First-principles data

crystal & space group & case & method & remark & result & observed \\
\hline
β-strontium bromide & No. 225 & - & r2SCAN+rVV10 & - & formation energy from the elements -2.41 eV/atom & SrBr2 (P4/n): formation enthalpy -717.6 kJ/mol (298 K) \\
nickel titanium fluoride (NiTiF6) & No. 148 & - & r2SCAN+U+rVV10 & - & formation energy from the elements -3.14 eV/atom & - \\
Na3Rh4Ga3Ge2 & P4mm & - & a learned potential, which relaxed it where DFT didn't & - & volume of the structure optimised with an ML potential alone 18.16 Å³ per atom; MLIP formation energy of the MLIP-relaxed structure -0.344 eV/atom; MLIP E_hull (MLIP-relaxed structure) 186 meV per atom & - \\
ordered Ga0.5Al1.5O3 & No. 146 & - & PBEsol & - & direction-averaged hole mass mh (harmonic mean) 1.753 m_e & - \\
NiAs-type cobalt arsenide & - & - & MACE-MPA-0 (machine-learned potential) & - & formation energy from the elements -0.26 eV/atom & CoAs (CoP type, Pnma): formation enthalpy -13.6 kcal/mol, or -0.295 eV/atom (298 K) \\
Ti2CH & No. 156 & - & r²SCAN & - & mass density 4.41 g/cm^3; decomposition energy (negative if stable) 12 meV per atom; E_coh 5.62 eV/atom; Fermi-level density of states 0.52 per eV per atom & - \\
GaAs-based alloy (GaP fraction: 20%, dopant: Be, doping level: 10^19.5/cm³, growth temp.: 1000 °C, anion share: 0.4) & - & - & HSE (33% exact exchange) defect energies in mass action & - & log10 p (cm^-3) 19.29; supersaturation of the dopant -0.242 eV & - \\
YP (yttrium phosphide) & No. 225 & - & PET-OMat-S (machine-learned potential) & without LO-TO splitting & ω_max(Γ) 220 cm-1 & - \\
CoPAs2Cl2 & No. 5 & two-dimensional crystal, layer count 2 & rev-vdW-DF2 & - & cleavage energy 0.24 J m⁻² & - \\
orthorhombic molybdenum nickel boride & - & - & PBEsol, Reuss's bound at 300 K & - & PBEsol-calculated K_Reuss at 300 K 308.6 GPa & - \\
SrSi6N8 & No. 44 & - & DD-r2SCANH with spin-orbit coupling & - & computed bandgap 5.38 eV & band gap 3.6 eV (powder, diffuse reflectance edge) \\
ordered AuBr0.5Cl0.5 & No. 51 & temperature: 300, carriers: holes, doping: 19 & r2SCAN's bands with HSE06's correction to the gap (with spin-orbit coupling) & - & bandgap calculated with spin–orbit coupling (SOC) 2.51 eV & - \\